Simulation summary

formula	space group	system	lab value	method	remark	computed E$_{gap}$ [eV]
VMoSi$_{4}$	#123	-	-	r2SCAN	-	0.00
ZnSiN2	P3m1	-	-	HSE06@PBE	-	2.23
Al$_{6}$SbAs$_{5}$	#156	-	-	HSE06@PBE	-	1.09
B7PO12	P1	-	-	PBE	-	5.23
DyB3O6	C2	-	-	r2SCAN+rVV10	4f levels left out	5.59
In$_{2}$GaP$_{3}$	#156	-	-	GW (G0W0@PBE)	-	0.96
Ga4Rb3AsBr12	I23	-	-	an optimally tuned hybrid with spin-orbit coupling	-	5.69
ordered PbSe$_{0.5}$Te$_{0.5}$	#166	-	PbSe0.5Te0.5 (alloy, Fm-3m): band gap = 0.3 eV (300 K, optical gap)	PBEsol	-	0.39
brucite MgH$_{2}$O$_{2}$	-	strained +1.2% in shear between [11$\bar{2}$0] and [1$\bar{1}$00]	-	PBE0@PBE	-	7.26
Ag(BF$_{4}$)F	#85	-	-	r2SCAN	-	0.92
MoO$_{2}$Br$_{2}$	#9	-	-	G0W0 with spin-orbit coupling	-	2.70
zinc blende GaP	-	biaxially strained by -1% in the (111) plane	unstrained GaP (zinc blende, F-43m): band gap = 2.34 eV (10 K)	PBEsol	-	1.38
Ra$_{2}$MgF$_{6}$	#139	-	-	an optimally tuned hybrid with spin-orbit coupling	-	11.05
HgTe	#216	P = 4 GPa	HgTe (F-43m) at ambient pressure: band gap = 0 eV (a semimetal, at an unstated temperature)	PBEsol0	-	0.36
cubic InN	-	-	band gap = 0.61 eV (zincblende, direct)	PBEsol	-	0.00
RbScP$_{2}$O$_{7}$	#160	-	-	HSE06	-	6.46
KCaP	P4/nmm	-	-	HSE06	-	2.48
wurtzite BN	-	-	BN (h-BN, P63/mmc): band gap = 5.97 eV (approximate)	HSE06@PBE	-	6.57
rhombohedral KIO$_{3}$	-	-	KIO3 (P1): optical gap = 4.02 eV (single crystal, 298 K, optical absorption edge)	G0W0 with spin-orbit coupling	-	4.44
SrSeO3	P21/m	-	-	HSE06	-	4.96
HgBe2F6	C2/c	-	-	HSE06	-	5.24
scheelite LaNbO$_{4}$	-	P = 9 GPa	LaNbO4 (monoclinic fergusonite, C2/c) at ambient pressure: band gap = 4.35 eV (powder, UV-vis diffuse reflectance)	r2SCANh	doubtful: the step to a band edge, which was taken from another method's bands, may not hold here	5.47
PrPt2	Fd-3m	-	-	HSE06	4f levels left out	0.00
La2Zn5Sn	Cmcm	-	-	r2SCAN+rVV10	-	0.00
ScNbMo2Fe2	Imm2	uniaxially strained by +1% along [010]	-	PBEsol	-	0.00
KCaI$_{3}$	#63	-	-	HSE06	-	4.62
Tl$_{2}$CdCl$_{4}$	#123	-	-	HSE06	-	3.41
ordered NiGe$_{0.5}$Si$_{0.5}$	#25	-	-	r2SCAN	-	0.00
NaLiGa$_{2}$Te$_{4}$	#38	-	-	HSEsol	-	0.48
tetragonal YC2	I4/mmm	(100) surface, 5.4 Å film	bulk YC2 (I4/mmm): band gap = 0 eV (a metal, no gap)	r2SCAN	-	0.00
Y2RhHg	Fm-3m	-	-	PBEsol	-	0.00
Ba4SO3	Pm-3m	-	-	HSE06@PBE	-	3.18